First-principles data

Task: estimate the r2SCAN with spin–orbit coupling result for beta-Zr<sub>2</sub>N<sub>2</sub>S (remark: The undoped crystal's own electrons and holes change the coefficient by 10 μV/K or more up to 10¹⁸ per cm³ at 900 K, and the second set's often at heavier doping and lower temperature too. Those values hang on the gap, and on giving electrons and holes the same relaxation time. r2SCAN usually makes a gap too narrow. HSE06 gives these bands a gap of 1.43 eV).
Answer: electrical conductivity per relaxation time σ/τ of the undoped material at 600 K 0.00068 ×10¹⁸ per Ω m s and electrical conductivity per relaxation time σ/τ of the undoped material at 900 K 0.022 ×10¹⁸ per Ω m s

Task: estimate the r2SCAN meta-GGA result for YRh<sub>6</sub>Ga<sub>5</sub> [Cmmm].
Answer: plasma energy ħω_p 3.67 eV, rms Fermi velocity ⟨v_F²⟩^(1/2) 4.73 ×10⁵ m/s, product of resistivity and mean free path 19.8 ×10⁻¹⁶ Ω m², minimum plasma frequency 3.43 eV, ħω_p (max) 3.91 eV and resistivity–mean free path product along the best axis 15.5 ×10⁻¹⁶ Ω m²

Task: estimate the r2SCAN meta-GGA result for La<sub>3</sub>YGe<sub>2</sub>C [Immm].
Answer: ρλ product along the least favorable axis 146 ×10⁻¹⁶ Ω m²

Q: What does r2SCAN+rVV10 give for an Ag<sub>2</sub>CdSiTe<sub>2</sub>Se<sub>2</sub>(100) slab [C2] (terminated by half a plane of Ag, with Te beneath, from the bulk band edges)?
A: The surface electron affinity χ is 4.16 eV.

Q: What does r2SCAN meta-GGA give for YZrPt<sub>2</sub> [P2<sub>1</sub>/m]?
A: The density of states at the Fermi level is 0.72 per eV per atom.

Task: estimate the r2SCAN meta-GGA result for HfSnS<sub>4</sub> [I-4].
Answer: cell length a 5.814 angstrom, c lattice constant 10.38 angstrom, D<sub>calc</sub> 4.028 g/cm^3 and mean nearest-neighbour (NN) spacing 2.395 angstrom

Q: What does r2SCANh give for Tl<sub>4</sub>PbTe<sub>3</sub> [I4/mcm] (at the r2SCAN+rVV10 geometry)?
A: The calculated smallest direct band-gap energy E<sub>g</sub>,dir is 0.69 eV.
Experiment gives Tl4PbTe3 (I4/mcm) a band gap of 0.19 eV (tetragonal, single crystal, ellipsometry / UV-vis diffuse reflectance).

Task: estimate the r2SCAN meta-GGA result for CuSiO<sub>3</sub> [Pnma].
Answer: volume per atom 10.3 A^3/atom
In the lab, CuSiO3 (R-3) shows a volume of 15.50 Å³/atom (diffraction).

Q: What does r2SCAN meta-GGA give for CeBN<sub>2</sub> [P-1]?
A: The distance between the nearest boron and nitrogen atoms is 1.44 angstrom and the distance between the nearest cerium and nitrogen atoms is 2.36 angstrom.

Q: What does r2SCAN meta-GGA give for Mg<sub>2</sub>SnGeO<sub>6</sub> [Amm2] ((2,2) superlattice)?
A: The D<sub>calc</sub> is 5.596 g/cm^3, the mean nearest-neighbour (NN) spacing is 1.984 angstrom, the cell length a is 14.37 angstrom, the b lattice parameter is 2.908 angstrom, the c lattice constant is 9.544 angstrom and the mean Ge–neighbor distance (6 nearest neighbors) is 1.928 angstrom.

Task: estimate the r2SCAN meta-GGA result for the (100) surface of Bi2O(SeO4)2 [P-1].
Answer: specific surface energy 0.36 J/m²

Q: What does HSE06 with spin-orbit coupling give for KInS<sub>2</sub> [C2/c] (at the r2SCAN+rVV10 geometry)?
A: The calculated band gap is 3.22 eV.

Q: What does DFT (PBEsol) give for rock-salt KBr [Fm-3m] (uniaxial [111] strain of -3%)?
A: The minimum optical phonon frequency ω<sub>min</sub> at the Γ point (imaginary modes negative) is 111.5 cm^-1, the mean electronic dielectric constant ε<sub>∞</sub> is 2.627, the mean long-wavelength refractive index is 1.621 and the Δn (n<sub>e</sub> − n<sub>o</sub>) is -0.004.
In experiments on unstrained KBr (Fm-3m), the electronic permittivity is 2.3. In experiments on unstrained KBr (NaCl type, Fm-3m), the refractive index is 1.559 (at 589 nm, 291 K).

Task: estimate the DD-RSH-CAM result for Cs<sub>3</sub>RbCu<sub>2</sub>P<sub>2</sub> [Pm] ((100) biaxial strain, ε = -3.6%).
Answer: calculated band gap 2.09 eV

Q: What does HSE06 hybrid DFT give for Gd substituting for La in a-La–Si–O (18.2 at.% La, 18.2 at.% Si and 63.6 at.% O) (remark: this method missed its lab check; a learned potential made the glass; only 2 of 6 sites gave a value)?
A: The standard deviation over sites of the vertical charge transition level above the VBM, charge -1 to 0 is 0.65 eV.

Task: estimate the r2SCAN meta-GGA result for Mn<sub>5</sub>Fe<sub>4</sub>Sb<sub>2</sub>Se<sub>5</sub> [I4/mmm].
Answer: G 34 GPa and E-modulus 89 GPa